DFT results

BiKS2 in P-3m1, no. 164 / hybrid DFT (HSE06) / calculated E_g (direct): 2.458 eV / median optical transition energy: 4.921 eV [observed: BiKS2 (alloy, Fm-3m): band gap = 1.23 eV (diffuse reflectance)]